Calculated properties

We ran r²SCAN+rVV10 on Tl₆SeS₂ (P31m) and found that its nearest-neighbour bond length d(Tl–S) is 2.89 Å and its nearest-neighbour bond length d(Tl–Se) is 2.95 Å. We ran RPBE on the (010) facet of Sc₅As₄Se (Immm) and found that its nitrogen adsorption energy calculated with the RPBE functional is 0.79 eV. When a H interstitial (Hᵢ) in Tb₃CuSnS₇ (P6₃) is calculated with HSE06 (remark: 4f levels left out), the (+/-) transition level above the valence band is 1.90 eV and the (+/-) transition level below the conduction band is 0.66 eV. When Cd(SH)Br (P6₃mc) is calculated with r²SCAN+rVV10, the energy above the hull (EAH) is 13 meV/atom, the E_coh per atom is 2.70 eV atom⁻¹ and the D_calc is 4.34 g/cc. We ran r²SCAN+rVV10 on Te(101̄0) (P3₁21) on ZrSiO₄(100) (I4₁/amd) and found that its interface separation energy is 0.39 J/m², its shortest interatomic distance across the interface is 3.08 Å and its interface dipole potential step ΔV is -0.84 eV. We ran r2SCAN on the (310) facet of Mg₄HgS₅ (Cmc2₁) and found that its surface energy per unit area is 0.54 J/m². We ran r²SCAN+rVV10 on P63/mmc Dy(0001) on Fm-3m TaN(100) and found that its interface separation energy is 2.96 J/m², its shortest interatomic distance across the interface is 2.26 Å and its contact potential Vc is 0.264 eV. We ran RS-DDH on magnesium orthotitanate (P3̄m1) (under +1.5% shear between [11̄00] and [0001]) and found that its calculated bandgap energy is 7.25 eV. When PdCoO₂(011̄2) (R3̄m) on Tb(0001) (P6₃/mmc) is calculated with r²SCAN+rVV10, the interface separation energy is 4.78 J/m², the shortest interatomic distance across the interface is 2.14 Å and the contact potential Vc is 1.63 eV. When Ti₂W₃S₄Se₆ (P3m1) is calculated with rVV10, the elastic stiffness constant C33 is 49.93 GPa, the elastic stiffness constant C44 is 13.97 GPa and the VRH Poisson's ratio is 0.243. When SrLa₂Co₃O₉ (C2/c) is calculated with r²SCAN+U, the elastic modulus c11 is 235 GPa, the elastic modulus c12 is 121 GPa, the elastic modulus c13 is 101 GPa, the elastic modulus c22 is 225 GPa, the elastic modulus c23 is 126 GPa and the elastic modulus c33 is 251 GPa. We ran r2SCAN on Fe₃GaAl₂ (Pmmm) and found that its Fe 3d PDOS at EF (states/eV/Fe atom) is 0.34, its Ga 4s PDOS at EF (states/eV/Ga atom) is 0.010, its Ga 4p PDOS at EF (states/eV/Ga atom) is 0.056 and its Al 3p PDOS at EF (states/eV/Al atom) is 0.065. When BaSrS₂ (P4/nmm) is calculated with r²SCAN+rVV10, the average volume per atom is 30.1 Å3/atom. We ran r²SCAN+rVV10 on TeO₂(101) (P4₁2₁2) on Ti(101̄0) (P6₃/mmc), which rearranged (remark: this method missed its lab check) and found that its bulk static dielectric constant of the film material along the film normal is 21.9 and its clamped-ion bulk permittivity of the film material in the film thickness direction is 5.22. When V₂PdAu₂ (Immm) is calculated with r2SCAN, the average volume per atom is 15.8 Å3/atom. We ran r2SCAN on Ac(HF)(BF₄)₂F (P2₁/m) and found that its Bader volume averaged over Ac sites is 20.6 Å^3, its Bader volume averaged over B sites is 1.0 Å^3, its Bader volume averaged over H sites is 1.0 Å^3 and its Bader volume averaged over F sites is 15.9 Å^3. When HfTaN₃ (Pnma) is calculated with r2SCAN, the electron effective mass along the c axis is 0.69 m_0, the b-axis electron effective mass is 0.82 m_0 and the a-axis electron effective mass is 1.4 m_0. When Pd4Se (P-421c) (-2% biaxial strain in the (001) plane) is calculated with PET-OMat-S (machine-learned potential), the strain energy Es is 5.235 meV/atom and the average in-plane normal stress (+ tensile, − compressive) is -2.414 GPa. When GaNb₃N₆ (Amm2) is calculated with r2SCAN, the calculated smallest direct band-gap energy Eg,dir is 1.39 eV. When Cd₃O₂(SO₄) (P1̄) is calculated with r²SCAN shifted to the HSE06 gap, the refractive index extrapolated to infinite wavelength is 1.81, the high-frequency relative permittivity is 3.28, the index of refraction at 589 nm is 1.85, the long-wavelength birefringence is 0.020, the birefringence Δn at 589 nm is 0.015 and the Abbe value is 29. When lithium calcium silicate (I4̄2m) is calculated with r2SCAN, the hydrostatic piezoelectric coefficient dh is 0.0 pC/N, the maximum shear piezoelectric coefficient is 25.3 pC/N and the k²_max (thickness-shear mode) is 13.8 %. We ran r²SCAN+U on AgNiAuF₆ (P3̄1c) and found that its energy above the hull (EAH) is 162 meV/atom, its D_calc is 6.19 g/cc and its energy of formation including the spin-orbit interaction is -1.485 eV atom⁻¹. When Ta₂HfSi₂C₅ (P3m1) is calculated with r2SCAN, the formation energy per atom is -0.13 eV atom⁻¹. We ran r²SCAN+rVV10 on Im-3m Na(110) on Pna21 MgSiN2(010) and found that its shortest interatomic distance across the interface is 2.29 Å and its interface dipole potential step ΔV is -0.430 eV. When Mg₂Al₄Ti₂SO₁₁ (P1) (short dopant–dopant distance) is calculated with BEEF-vdW (remark: doubtful: it includes the strain energy of another functional's geometry), the energy change ΔE on forming the pair from isolated defects is -0.690 eV. We ran r2SCAN on Mg₆Cu₂Al (Immm) and found that its Cu 3d PDOS at EF (states/eV/Cu atom) is 0.049 and its Al 3p PDOS at EF (states/eV/Al atom) is 0.47. When Ba2Pt3AgSb4 (P-4m2) is calculated with r²SCAN+rVV10, the nearest-neighbour bond length d(Pt–Sb) is 2.69 Å, the nearest-neighbour bond length d(Ag–Sb) is 2.78 Å and the nearest-neighbour bond length d(Ba–Pt) is 3.56 Å. We ran LDA on a neutral Ga-on-Mn antisite in TaMn4Ga (F-43m) (24-atom cell, from the pure elements) (remark: doubtful: it includes the strain energy of another functional's geometry) and found that its defect formation energy is -0.13 eV. We ran r2SCAN on orthorhombic cadmium diphosphide (uniaxial strain ε = -0.5% along [010]) (remark: without LO-TO splitting) and found that its highest Γ-point phonon frequency is 464 cm^-1. Experiment gives unstrained CdP2 (P43212) a highest zone-centre phonon of 465.7 cm⁻¹ (single crystal, infrared reflectance). We ran r²SCAN+U and HSE06 on GeVO₄ (I4₁md) and found that its high-frequency relative permittivity is 5.57, its phonon contribution to the static permittivity is 30.9, its refractive index is 2.36, its n_max − n_min is 0.042, its normal-incidence reflectivity from ε∞ is 0.164 and its electronic polarizability volume is 8.27 Å³ per formula unit. When CsDySiS4 (P212121) is calculated with r²SCAN+rVV10 shifted to the HSE06 gap, the refractive index extrapolated to infinite wavelength is 2.14, the high-frequency relative permittivity is 4.58, the index of refraction at 589 nm is 2.21, the long-wavelength birefringence is 0.062, the birefringence Δn at 589 nm is 0.075 and the Abbe value is 22. We ran r2SCAN on Sc2NiZn3 (R-3m) and found that its magnitude of the Ni quadrupole coupling constant is 1.93 MHz, its highest ν_NQR(Ni) is 0.963 MHz, its zinc electric field gradient (Vzz) is -2.41 ×10²¹ V/m², its (Vxx − Vyy)/Vzz at the Zn site is 0.56, its magnitude of the Zn quadrupole coupling constant is 7.10 MHz and its highest ν_NQR(Zn) is 2.02 MHz.